Reported measurements

Experiment gives NdFeO3 (Pnma, 298.15 K) a formation enthalpy of -1362 kJ/mol.
Experiment gives TiAl (P4/mmm) a formation enthalpy of -70.2 kJ/mol.
Experiment gives MnTe (P63/mmc, at 298 K, from electromotive forces at 300–450 K) a formation enthalpy of -109 kJ/mol.
Experiment gives Ag8GeTe6 (F-43m) a formation enthalpy of -217.5 kJ/mol.
Experiments find that SiSe2 (Ibam, 298 K) has a formation enthalpy of -180 kJ/mol.
Experiment gives BaSO4 (Pnma) a formation enthalpy of -1464 kJ/mol.
Experiment gives ScRh3 (Pm-3m, powder) a formation enthalpy of -206.8 kJ/mol.
Experiments find that SbTeI (C2/m, at 298 K, by electromotive force measurements) has a formation enthalpy of -55.9 kJ/mol.
Experiment gives IrS2 (Pnma, 298 K) a formation enthalpy of -140 kJ/mol.
Experiment gives KClO4 (Pnma, powder, 298.15 K) a formation enthalpy of -432 kJ/mol.
Experiments find that CuSe (P63/mmc, at 298 K, by calorimetry) has a formation enthalpy of -39.6 kJ/mol.
Experiment gives Bi2Se3 (R-3m, powder, 298 K) a formation enthalpy of -139.6 kJ/mol.
Experiments find that ErCl3 (C2/m, powder) has a formation enthalpy of -996.9 kJ/mol.
Experiments find that TiPbO3 (P4mm, 298 K) has a formation enthalpy of -1191 kJ/mol.
Experiment gives AgZn (Pm-3m) a formation enthalpy of -13 kJ/mol.
Experiments find that ZrFe2 (Fd-3m, at 298 K, from a review of thermodynamic studies) has a formation enthalpy of -75 kJ/mol.
Experiment gives TlCuS2 (I-42d, 298 K) a formation enthalpy of -93.59 kJ/mol.
Experiments find that NiTe6O13 (R-3, at 298 K, by acid-solution calorimetry) has a formation enthalpy of -2198 kJ/mol.
Experiment gives InAs (F-43m, 298 K) a formation enthalpy of -60 kJ/mol.
Experiment gives SmCoO2.982 (Pnma, 298 K) a formation enthalpy of -1247 kJ/mol.
Experiments find that TmPt (Pnma, powder) has a formation enthalpy of -242 kJ/mol.
Experiment gives IrAl (Pm-3m, powder) a formation enthalpy of -185.5 kJ/mol.
Experiments find that OsO2 (P42/mnm, 298 K) has a formation enthalpy of -294.7 kJ/mol.
Experiment gives TlTe (I4/mcm, at 298 K, by electromotive force measurements) a formation enthalpy of -45 kJ/mol.
Experiments find that Co(HO)2 (P-3m1, powder, 298 K) has a formation enthalpy of -541.3 kJ/mol.
Experiment gives FeF2 (P42/mnm, powder, 298.15 K) a formation enthalpy of -715 kJ/mol.
Experiments find that RuSb2 (Pnnm, by direct synthesis calorimetry) has a formation enthalpy of -50.4 kJ/mol.
Experiment gives Mo2N (I41/amd, powder, 298 K) a formation enthalpy of -69.61 kJ/mol.
Experiments find that La5Sb3 (P63/mcm, 300 K) has a formation enthalpy of -853.7 kJ/mol.
Experiment gives NaBrO3 (P213, at 298 K, from a table of selected values) a formation enthalpy of -334 kJ/mol.
Experiment gives Ta2C (P-3m1, derived from data at 1,740 to 1,900 K, at 298 K, from equilibrium pressures of CO) a formation enthalpy of -200 kJ/mol.
Experiment gives LaNi4.75Al0.25 (P6/mmm, 298.15 K) a formation enthalpy of -159.5 kJ/mol.